First-principles data

ZnAl2Se4 (I-4) / DFT (PBEsol) / minimum optical phonon frequency ω_min at the Γ point (imaginary modes negative): 79.66 1/cm / mean linear thermal expansivity at 300 K: 7.637 ×10⁻⁶ K⁻¹ / Grüneisen parameter at 300 K: 0.609 / isobaric heat capacity at 300 K: 160.37 J/(mol K) / entropy (298.15 K): 231.21 J/(mol K)
GaAlPSb (P3m1) / DFT (PBEsol) / minimum optical phonon frequency ω_min at the Γ point (imaginary modes negative): 59.76 1/cm / mean linear thermal expansivity at 300 K: 4.129 ×10⁻⁶ K⁻¹ / linear thermal expansion coefficient perpendicular to the c axis at 300 K: 4.309 ×10⁻⁶ K⁻¹ / α_c at 300 K: 3.770 ×10⁻⁶ K⁻¹ / Grüneisen parameter at 300 K: 0.532 / isobaric heat capacity at 300 K: 90.20 J/(mol K)
TiNbN2 (P-6m2) / PET-OMAD-S (machine-learned potential) / minimum optical phonon frequency ω_min at the Γ point (imaginary modes negative): 209.4 1/cm / mean linear thermal expansivity at 300 K: 7.617 ×10⁻⁶ K⁻¹ / linear thermal expansion coefficient perpendicular to the c axis at 300 K: 6.705 ×10⁻⁶ K⁻¹ / α_c at 300 K: 9.441 ×10⁻⁶ K⁻¹ / Grüneisen parameter at 300 K: 2.062 / isobaric heat capacity at 300 K: 74.68 J/(mol K)
SnCdSe2 (R-3m) / DFT (PBEsol) / minimum optical phonon frequency ω_min at the Γ point (imaginary modes negative): 69.63 1/cm / mean linear thermal expansivity at 300 K: 19.87 ×10⁻⁶ K⁻¹ / Grüneisen parameter at 300 K: 2.277 / isobaric heat capacity at 300 K: 101.88 J/(mol K) / entropy (298.15 K): 185.92 J/(mol K)
KYO2 (R-3m) / PET-OMAD-S (machine-learned potential) / minimum optical phonon frequency ω_min at the Γ point (imaginary modes negative): 102.2 1/cm / mean linear thermal expansivity at 300 K: 14.41 ×10⁻⁶ K⁻¹ / linear thermal expansion coefficient perpendicular to the c axis at 300 K: 6.975 ×10⁻⁶ K⁻¹ / α_c at 300 K: 29.29 ×10⁻⁶ K⁻¹ / Grüneisen parameter at 300 K: 1.555 / isobaric heat capacity at 300 K: 88.12 J/(mol K)
rhombohedral Al4C3 (R-3m), at 15 GPa / PET-OMAD-S (machine-learned potential) / minimum optical phonon frequency ω_min at the Γ point (imaginary modes negative): 155.5 1/cm / mean linear thermal expansivity at 300 K: 3.788 ×10⁻⁶ K⁻¹ / linear thermal expansion coefficient perpendicular to the c axis at 300 K: 3.644 ×10⁻⁶ K⁻¹ / α_c at 300 K: 4.076 ×10⁻⁶ K⁻¹ / Grüneisen parameter at 300 K: 1.013 / isobaric heat capacity at 300 K: 110.25 J/(mol K) [measured: Al4C3 (R-3m) at ambient pressure: heat capacity = 116.1 J/(mol K) (298.15 K)]
L21 ScCu2In / PET-OMAD-S (machine-learned potential) / minimum optical phonon frequency ω_min at the Γ point (imaginary modes negative): 118.6 1/cm / mean linear thermal expansivity at 300 K: 16.64 ×10⁻⁶ K⁻¹ / Grüneisen parameter at 300 K: 2.012 / isobaric heat capacity at 300 K: 98.12 J/(mol K) / entropy (298.15 K): 146.60 J/(mol K)
AlB2-type ScB2 (P6/mmm), at 15 GPa / DFT (PBEsol) / minimum optical phonon frequency ω_min at the Γ point (imaginary modes negative): 468.2 1/cm / mean linear thermal expansivity at 300 K: 4.097 ×10⁻⁶ K⁻¹ / linear thermal expansion coefficient perpendicular to the c axis at 300 K: 2.955 ×10⁻⁶ K⁻¹ / α_c at 300 K: 6.381 ×10⁻⁶ K⁻¹ / Grüneisen parameter at 300 K: 1.145 / isobaric heat capacity at 300 K: 45.81 J/(mol K) [measured: ScB2 (P6/mmm) at ambient pressure: linear thermal expansion coefficient = 7.1 10⁻⁶/K (293 to 873 K, average over directions), linear thermal expansion coefficient = 4.9 10⁻⁶/K (along c, 303 to 1373 K)]
tetragonal titanium dihydride (TiH2), at 9 GPa / DFT (PBEsol) / minimum optical phonon frequency ω_min at the Γ point (imaginary modes negative): 1230 1/cm / mean linear thermal expansivity at 300 K: 4.188 ×10⁻⁶ K⁻¹ / Grüneisen parameter at 300 K: 1.040 / isobaric heat capacity at 300 K: 26.340 J/(mol K) / entropy (298.15 K): 25.449 J/(mol K) [measured: TiH2 (Fm-3m) at ambient pressure: linear thermal expansion coefficient = 12.53 10⁻⁶/K (powder, 303 to 673 K, in-situ EXAFS); TiH2 (I4/mmm) at ambient pressure: heat capacity = 30.3 J/(mol K) (298.15 K), standard entropy = 29.7 J/(mol K) (298.15 K)]
AgAl3 (Pm-3m) / DFT (PBEsol) / minimum optical phonon frequency ω_min at the Γ point (imaginary modes negative): 96.94 1/cm / mean linear thermal expansivity at 300 K: 22.39 ×10⁻⁶ K⁻¹ / Grüneisen parameter at 300 K: 2.567 / isobaric heat capacity at 300 K: 99.28 J/(mol K) / entropy (298.15 K): 139.32 J/(mol K)
anatase TiO2 (I41/amd) / DFT (PBEsol) / minimum optical phonon frequency ω_min at the Γ point (imaginary modes negative): 139.7 1/cm / mean linear thermal expansivity at 300 K: 5.069 ×10⁻⁶ K⁻¹ / Grüneisen parameter at 300 K: 1.001 / isobaric heat capacity at 300 K: 56.22 J/(mol K) / entropy (298.15 K): 51.90 J/(mol K) [measured: linear thermal expansion coefficient = 5.78 10⁻⁶/K (298.15 K, synchrotron powder X-ray diffraction), heat capacity = 56.7 J/(mol K) (anatase, 298 K), standard entropy = 49.92 J/(mol K) (anatase, 298 K); TiO2 (rutile, P42/mnm): Grüneisen parameter = 1.3 (298 K)]
α-Ti (P63/mmc) / PET-OMAD-S (machine-learned potential) / minimum optical phonon frequency ω_min at the Γ point (imaginary modes negative): 135.9 1/cm / mean linear thermal expansivity at 300 K: 3.933 ×10⁻⁶ K⁻¹ / Grüneisen parameter at 300 K: 0.554 / isobaric heat capacity at 300 K: 23.33 J/(mol K) / entropy (298.15 K): 30.18 J/(mol K) [measured: linear thermal expansion coefficient = 8.6 10⁻⁶/K (α (hexagonal)), Grüneisen parameter = 1.09, heat capacity = 24.8 J/(mol K), standard entropy = 30.63 J/(mol K) (298.15 K)]
hexagonal lanthanum(III) chloride (LaCl3) (P63/m) / DFT (PBEsol) / minimum optical phonon frequency ω_min at the Γ point (imaginary modes negative): 83.18 1/cm / mean linear thermal expansivity at 300 K: 17.25 ×10⁻⁶ K⁻¹ / Grüneisen parameter at 300 K: 1.184 / isobaric heat capacity at 300 K: 96.48 J/(mol K) / entropy (298.15 K): 138.32 J/(mol K) [measured: heat capacity = 24.76 cal/(mol K) (298 K), standard entropy = 137.6 J/(mol K) (298.15 K, calorimetric value)]
half-Heusler MgCuBi / DFT (PBEsol) / minimum optical phonon frequency ω_min at the Γ point (imaginary modes negative): 142.9 1/cm / mean linear thermal expansivity at 300 K: 16.96 ×10⁻⁶ K⁻¹ / Grüneisen parameter at 300 K: 1.743 / isobaric heat capacity at 300 K: 74.13 J/(mol K) / entropy (298.15 K): 116.40 J/(mol K)
TaO (Pm-3m) / DFT (PBEsol) / minimum optical phonon frequency ω_min at the Γ point (imaginary modes negative): 114.5 1/cm / mean linear thermal expansivity at 300 K: 4.911 ×10⁻⁶ K⁻¹ / Grüneisen parameter at 300 K: 1.534 / isobaric heat capacity at 300 K: 40.88 J/(mol K) / entropy (298.15 K): 46.04 J/(mol K)
SrMg2As2 (P-3m1) / DFT (PBEsol) / minimum optical phonon frequency ω_min at the Γ point (imaginary modes negative): 106.4 1/cm / mean linear thermal expansivity at 300 K: 13.18 ×10⁻⁶ K⁻¹ / linear thermal expansion coefficient perpendicular to the c axis at 300 K: 11.59 ×10⁻⁶ K⁻¹ / α_c at 300 K: 16.37 ×10⁻⁶ K⁻¹ / Grüneisen parameter at 300 K: 1.274 / isobaric heat capacity at 300 K: 118.65 J/(mol K)
3R-copper(I) aluminate (CuAlO2), at 2 GPa / PET-OMAD-S (machine-learned potential) / minimum optical phonon frequency ω_min at the Γ point (imaginary modes negative): 141.2 1/cm / mean linear thermal expansivity at 300 K: 6.401 ×10⁻⁶ K⁻¹ / linear thermal expansion coefficient perpendicular to the c axis at 300 K: 10.23 ×10⁻⁶ K⁻¹ / α_c at 300 K: -1.256 ×10⁻⁶ K⁻¹ / Grüneisen parameter at 300 K: 1.157 / isobaric heat capacity at 300 K: 71.20 J/(mol K) [measured: CuAlO2 (delafossite, R-3m) at ambient pressure: linear thermal expansion coefficient = 4.1 10⁻⁶/K (along c), linear thermal expansion coefficient = 11.2 10⁻⁶/K (along a, 298 to 1273 K)]
TiTaNbC3 (I4mm) / DFT (PBEsol) / minimum optical phonon frequency ω_min at the Γ point (imaginary modes negative): 165.0 1/cm / mean linear thermal expansivity at 300 K: 5.333 ×10⁻⁶ K⁻¹ / Grüneisen parameter at 300 K: 1.764 / isobaric heat capacity at 300 K: 109.80 J/(mol K) / entropy (298.15 K): 103.26 J/(mol K)
PtS (P42/mmc), at 10 GPa / PET-OMAD-S (machine-learned potential) / minimum optical phonon frequency ω_min at the Γ point (imaginary modes negative): 108.6 1/cm / mean linear thermal expansivity at 300 K: 1.802 ×10⁻⁶ K⁻¹ / linear thermal expansion coefficient perpendicular to the c axis at 300 K: 4.120 ×10⁻⁶ K⁻¹ / α_c at 300 K: -2.834 ×10⁻⁶ K⁻¹ / Grüneisen parameter at 300 K: 0.427 / isobaric heat capacity at 300 K: 42.50 J/(mol K) [measured: PtS (P42/mmc) at ambient pressure: heat capacity = 43.4 J/(mol K) (298.15 K, evaluated table of thermochemical data)]
ScCu2Al (Fm-3m) / DFT (PBEsol) / minimum optical phonon frequency ω_min at the Γ point (imaginary modes negative): 116.9 1/cm / mean linear thermal expansivity at 300 K: 13.85 ×10⁻⁶ K⁻¹ / Grüneisen parameter at 300 K: 1.822 / isobaric heat capacity at 300 K: 95.76 J/(mol K) / entropy (298.15 K): 126.80 J/(mol K)
PdAsSe (P213) / PET-OMAD-S (machine-learned potential) / minimum optical phonon frequency ω_min at the Γ point (imaginary modes negative): 74.83 1/cm / mean linear thermal expansivity at 300 K: 8.717 ×10⁻⁶ K⁻¹ / Grüneisen parameter at 300 K: 1.284 / isobaric heat capacity at 300 K: 71.82 J/(mol K) / entropy (298.15 K): 104.19 J/(mol K)
osmium (Os) (P63/mmc), at 3 GPa / PET-OMAD-S (machine-learned potential) / minimum optical phonon frequency ω_min at the Γ point (imaginary modes negative): 168.9 1/cm / mean linear thermal expansivity at 300 K: 3.964 ×10⁻⁶ K⁻¹ / linear thermal expansion coefficient perpendicular to the c axis at 300 K: 2.756 ×10⁻⁶ K⁻¹ / α_c at 300 K: 6.380 ×10⁻⁶ K⁻¹ / Grüneisen parameter at 300 K: 1.628 / isobaric heat capacity at 300 K: 23.64 J/(mol K) [measured: Os (P63/mmc) at ambient pressure: linear thermal expansion coefficient = 5.9 10⁻⁶/K (along c, 293 K); Os (close-packed, P63/mmc) at ambient pressure: Grüneisen parameter = 2; Os (hcp, P63/mmc) at ambient pressure: linear thermal expansion coefficient = 4.6 10⁻⁶/K (273 to 373 K), linear thermal expansion coefficient = 4.9 10⁻⁶/K (in the basal plane), heat capacity = 24.5 J/(mol K) (298 K)]
KSbO3 (R-3) / PET-OMAD-S (machine-learned potential) / minimum optical phonon frequency ω_min at the Γ point (imaginary modes negative): 128.5 1/cm / mean linear thermal expansivity at 300 K: 14.72 ×10⁻⁶ K⁻¹ / Grüneisen parameter at 300 K: 1.319 / isobaric heat capacity at 300 K: 100.25 J/(mol K) / entropy (298.15 K): 109.85 J/(mol K)
lithium metatantalate (LiTaO3) (P6322) / DFT (PBEsol) / minimum optical phonon frequency ω_min at the Γ point (imaginary modes negative): 98.94 1/cm / mean linear thermal expansivity at 300 K: 8.714 ×10⁻⁶ K⁻¹ / linear thermal expansion coefficient perpendicular to the c axis at 300 K: 9.233 ×10⁻⁶ K⁻¹ / α_c at 300 K: 7.674 ×10⁻⁶ K⁻¹ / Grüneisen parameter at 300 K: 1.587 / isobaric heat capacity at 300 K: 93.95 J/(mol K) [measured: LiTaO3 (R3c): linear thermal expansion coefficient = 4.2 10⁻⁶/K (single crystal, along c, 300 K, congruent composition), linear thermal expansion coefficient = 15.4 10⁻⁶/K (single crystal, in the basal plane, 298 K, Y axis, linear term of polynomial fit, 25 C reference, X-ray diffraction), linear thermal expansion coefficient = 4.1 10⁻⁶/K (single crystal, along c), heat capacity = 102 J/(mol K) (single crystal)]
SrGaSnH (P3m1) / PET-OMAD-S (machine-learned potential) / minimum optical phonon frequency ω_min at the Γ point (imaginary modes negative): 107.0 1/cm / mean linear thermal expansivity at 300 K: 17.62 ×10⁻⁶ K⁻¹ / linear thermal expansion coefficient perpendicular to the c axis at 300 K: 13.99 ×10⁻⁶ K⁻¹ / α_c at 300 K: 24.89 ×10⁻⁶ K⁻¹ / Grüneisen parameter at 300 K: 1.310 / isobaric heat capacity at 300 K: 82.12 J/(mol K)
barium dihydride (BaH2) (Fm-3m) / PET-OMAD-S (machine-learned potential) / minimum optical phonon frequency ω_min at the Γ point (imaginary modes negative): 570.0 1/cm / mean linear thermal expansivity at 300 K: 15.64 ×10⁻⁶ K⁻¹ / Grüneisen parameter at 300 K: 1.140 / isobaric heat capacity at 300 K: 46.59 J/(mol K) / entropy (298.15 K): 58.80 J/(mol K) [measured: BaH2 (Pnma): heat capacity = 46 J/(mol K) (298 K), standard entropy = 63 J/(mol K) (298 K)]
otavite (CdCO3) (R-3c) / DFT (PBEsol) / minimum optical phonon frequency ω_min at the Γ point (imaginary modes negative): 89.05 1/cm / mean linear thermal expansivity at 300 K: 8.236 ×10⁻⁶ K⁻¹ / Grüneisen parameter at 300 K: 1.008 / isobaric heat capacity at 300 K: 81.85 J/(mol K) / entropy (298.15 K): 98.00 J/(mol K) [measured: linear thermal expansion coefficient = -2.13 10⁻⁶/K (along a), heat capacity = 82 J/(mol K) (298 K), standard entropy = 105 J/(mol K) (298 K)]
In2GaN3 (P-3m1) / DFT (PBEsol) / minimum optical phonon frequency ω_min at the Γ point (imaginary modes negative): 105.5 1/cm / mean linear thermal expansivity at 300 K: 14.18 ×10⁻⁶ K⁻¹ / linear thermal expansion coefficient perpendicular to the c axis at 300 K: 15.02 ×10⁻⁶ K⁻¹ / α_c at 300 K: 12.50 ×10⁻⁶ K⁻¹ / Grüneisen parameter at 300 K: 2.680 / isobaric heat capacity at 300 K: 130.62 J/(mol K)
TaW2 (I4/mmm) / DFT (PBEsol) / minimum optical phonon frequency ω_min at the Γ point (imaginary modes negative): 162.6 1/cm / mean linear thermal expansivity at 300 K: 4.714 ×10⁻⁶ K⁻¹ / Grüneisen parameter at 300 K: 1.645 / isobaric heat capacity at 300 K: 72.42 J/(mol K) / entropy (298.15 K): 99.03 J/(mol K)
TaMo (P4/nmm) / DFT (PBEsol) / minimum optical phonon frequency ω_min at the Γ point (imaginary modes negative): 134.4 1/cm / mean linear thermal expansivity at 300 K: 5.443 ×10⁻⁶ K⁻¹ / Grüneisen parameter at 300 K: 1.657 / isobaric heat capacity at 300 K: 48.22 J/(mol K) / entropy (298.15 K): 63.96 J/(mol K)
Al2PAs (I-42d) / DFT (PBEsol) / minimum optical phonon frequency ω_min at the Γ point (imaginary modes negative): 105.4 1/cm / one-third of the trace of the high-frequency dielectric tensor: 8.927 / mean linear thermal expansivity at 300 K: 2.966 ×10⁻⁶ K⁻¹ / Grüneisen parameter at 300 K: 0.431 / isobaric heat capacity at 300 K: 85.60 J/(mol K) / entropy (298.15 K): 98.52 J/(mol K)
hafnium disulphide (HfS2) (P21/c) / DFT (PBEsol) / minimum optical phonon frequency ω_min at the Γ point (imaginary modes negative): 74.19 1/cm / mean linear thermal expansivity at 300 K: 6.369 ×10⁻⁶ K⁻¹ / Grüneisen parameter at 300 K: 0.666 / isobaric heat capacity at 300 K: 67.86 J/(mol K) / entropy (298.15 K): 87.18 J/(mol K)